orthorhombic Pt2PdSi (Fmmm, no. 69), in the Pt2PdAl lattice by BLYP → calculated band gap 0.00 eV
monoclinic BiGaSe3 (P21/m, no. 11) by r²SCAN shifted to the HSE06 gap + SOC → refractive index in the long-wavelength limit 3.12, high-frequency dielectric constant ε∞ 9.76, 589 nm refractive index 3.43, double refraction at long wavelengths 0.567, Δn at 589 nm 0.688, photon energy at which the direct absorption coefficient reaches 1 μm⁻¹ 1.40 eV
monoclinic Li2Sn2S3 (C2/m, no. 12) by r²SCAN + SOC → spin splitting of the valence band 0.00 meV, valence-band spin-splitting coefficient α 0.00 eV Å, spin-orbit-induced spin splitting in the conduction band 0.00 meV, spin-splitting coefficient α for conduction electrons 0.00 eV Å
tetragonal CuNiMnO4 (P4322, no. 95), temperature: 300, grain: 20 by Boltzmann equation in r²SCAN+U (remark: without scattering by spins) → average lattice thermal conductivity at 300 K from the Boltzmann transport equation with r2SCAN+U 5.58 W m-1 K-1, lattice thermal conductivity along the least conductive direction at 300 K (BTE, r2SCAN+U) 4.60 W m-1 K-1, ratio of κph along the most conductive direction to that along the least conductive (300 K, Boltzmann equation, r²SCAN+U) 1.64, mean phonon thermal conductivity κph at 300 K and 20 nm grain size calculated using r2SCAN with a Hubbard U correction 2.55 W m-1 K-1
cubic Rh2CuBi (Fm-3m, no. 225) by r2SCAN meta-GGA → real part of the relative permittivity at 633 nm -2.0, imaginary part of the dielectric function at 633 nm 15
orthorhombic Rb2SnCl2F2 (Pnma, no. 62) by r²SCAN+rVV10 → maximum acousto-optic figure of merit M2 for longitudinal waves 26.30 10⁻¹⁵ s³/kg, maximum Brillouin figure of merit n⁷p²/(ρv) 250.8 10⁻⁹ m² s/kg, pressure dependence of the mean index of refraction d⟨n⟩/dP 29.76 10⁻³ per GPa, maximum stress-optic constant C 5.70 per TPa
hexagonal ErHgSn (P63/mmc, no. 194) by r2SCAN meta-GGA → bulk modulus B0 69 GPa
tetragonal Ba3Hf2O7 (I4/mmm, no. 139), Nb replacing Hf by r²SCAN with HSE06 band edges (remark: further charges may be stable) → (0/-) acceptor level above the valence band 4.49 eV, (-/2-) double acceptor level above the valence band 4.83 eV
InAlP2 (P-4m2), (112) surface by r²SCAN+rVV10 → VBM depth below vacuum 5.74 eV
crystalline Hf3Al/amorphous ZrO2 interface, interfacial oxygen 2 nm⁻² by r2SCAN meta-GGA (remark: a learned potential made the glass) → electrode work function (WF) after interface cleavage 3.750 eV, work of separation with slabs frozen at the interface geometry 4.573 J/m2
chalcopyrite silver gallium diselenide by RPBE → elastic modulus C33 53.9 GPa, elastic modulus C44 22.6 GPa, elastic modulus C66 23.9 GPa; vs observed: C33 = 70.7 GPa (inelastic neutron scattering), C44 = 21.2 GPa (inelastic neutron scattering), C66 = 24.7 GPa (inelastic neutron scattering)
NiTi2S4 (P2/m) by r2SCAN meta-GGA → V/N 16.3 Å3/atom
tetragonal SrCuF4 (I4/mcm, no. 140) by HSEsol → V/N 13.8 Å3/atom; vs observed: volume = 14.16 Å³/atom (diffraction)
tetragonal Nb3Si(100) deposited on cubic BaTe(100) by r²SCAN+rVV10 → shortest interfacial contact distance 2.93 angstrom, interface dipole 1.11 eV
LaMg3Bi3 (R-3), interstitial H, in the growth that favours it most by r²SCAN+rVV10 with HSE06 band edges → formation energy in the +1 charge state with the Fermi level at the valence band maximum 1.53 eV, formation energy in the 0 charge state with the Fermi level at the valence band maximum 1.51 eV, formation energy in the -1 charge state with the Fermi level at the valence band maximum 1.52 eV, formation energy in the -2 charge state with the Fermi level at the valence band maximum 2.81 eV
BiScO3 (R-3) by r2SCAN meta-GGA → centroid of the Bi-projected phonon DOS 101 cm^-1, centroid of the Sc-projected phonon DOS 273 cm^-1, centroid of the O-projected phonon DOS 358 cm^-1
BaWTeO5F2 (P21/c), at 300 K by r2SCAN meta-GGA → median group velocity vg of the heat carriers in the direction of maximum thermal conductivity 1.3 km/s, median lifetime of phonons carrying heat along the best-conducting direction 3.0 ps
trigonal Sc2SnN3 (P-3m1, no. 164) by RPA@r²SCAN → formation energy -1.12 eV atom⁻¹
rock-salt yttrium monoantimonide (111) surface (Fm-3m, no. 225), outermost layer a half layer of Sb, subsurface Y by r²SCAN+rVV10 → scalar surface stress ½ Tr f (positive if tensile) -0.2 N/m
rhombohedral SrPtAl2 (R-3m, no. 166) by r2SCAN meta-GGA → electronic density of states near the Fermi level (within about 0.4 eV) 0.585 states/eV per atom
PaC2 (I4/mmm) by r2SCAN meta-GGA → density of electronic states at εF 0.79 per eV per atom
orthorhombic Sc8CoAl2 (Immm, no. 71) by r2SCAN meta-GGA (remark: metallic, and in good metals electrons carry most of the heat) → bulk/shear modulus ratio 1.55, speed of longitudinal sound waves 6.10 km/s, transverse sound velocity 3.59 km/s, Debye-averaged speed of sound 3.98 km/s, Debye temperature θD 429 K, minimum lattice thermal conductivity 0.97 W m-1 K-1
CsCl-type iron rhodium by r2SCAN meta-GGA → bare conduction-electron plasma energy Ep 5.63 eV, lowest bulk plasmon energy 8.62 eV, opaque-surface solar absorptance α_sol 41 %, visible light transmittance of a 10 nm film 15 %, average interband contribution to Im(ε) in the 800–2500 nm range 19
trigonal Hf3NbAl2C2 (P3m1, no. 156) by GGA-PBEsol → D_calc 9.34 g/cm3, energy above the lowest-energy combination of other phases 25 meV per atom, density of states at the Fermi level 0.31 per eV per atom
monoclinic BaZnB2O5 (C2, no. 5) by r2SCAN meta-GGA → high-frequency dielectric constant ε∞ 2.88, ionic contribution to the dielectric constant 4.70, n 1.70, birefringence 0.120, optical reflectivity at photon energies below Eg 0.067, electronic polarizability αe 10.9 Å³ per formula unit
hexagonal Fe2Ge (30-32) surface (P-62m, no. 189) by r2SCAN meta-GGA → surface energy σ 1.30 J/m2
rhombohedral SrMgTe2 (R-3m, no. 166) by r²SCAN+rVV10 → principal component of the electric field gradient at the strontium site -0.75 ×10²¹ V/m², asymmetry parameter η of the Sr EFG tensor 0.00, magnitude of CQ(Sr) 5.51 MHz, max. NQR freq. (Sr) 0.918 MHz, principal component of the electric field gradient at the magnesium site 0.178 ×10²¹ V/m², asymmetry parameter η of the Mg EFG tensor 0.00
trigonal RuRh (P-3m1, no. 164) by r2SCAN meta-GGA → principal component of the electric field gradient at the ruthenium site 0.33 ×10²¹ V/m², asymmetry parameter η of the Ru EFG tensor 0.00, magnitude of CQ(Ru) 3.69 MHz, max. NQR freq. (Ru) 1.11 MHz, principal component of the electric field gradient at the rhodium site 0.78 ×10²¹ V/m², asymmetry parameter η of the Rh EFG tensor 0.00
rhombohedral BaPt3 (R-3m, no. 166), -3% axial strain in the [11-20] direction by GGA-PBEsol → lowest zone-center optical phonon frequency (negative if imaginary) 30.86 cm^-1
YNi3CuAl (P2/m) by r2SCAN meta-GGA → principal component of the electric field gradient at the aluminum site 3.00 ×10²¹ V/m², asymmetry parameter η of the Al EFG tensor 0.25, magnitude of CQ(Al) 10.6 MHz, max. NQR freq. (Al) 3.15 MHz
V3Rh (Pm-3n) by r2SCAN meta-GGA → modulus of rigidity (G) 115 GPa, Young's modulus 297 GPa, negative ratio of transverse to axial strain 0.29, D_calc 7.94 g/cm3, K 234 GPa, elastic anisotropy index Aᵁ 0.29
hexagonal LaFeAl9 (P63/mmc, no. 194) by r2SCAN meta-GGA → unscreened plasma frequency 3.58 eV, √⟨v_F²⟩ 4.34 ×10⁵ m/s, interconnect figure of merit ρλ 19.1 ×10⁻¹⁶ Ω m², minimum plasma energy ħω_p 3.55 eV, maximum plasma energy ħω_p 3.66 eV, ρ × λ (best axis) 18.8 ×10⁻¹⁶ Ω m²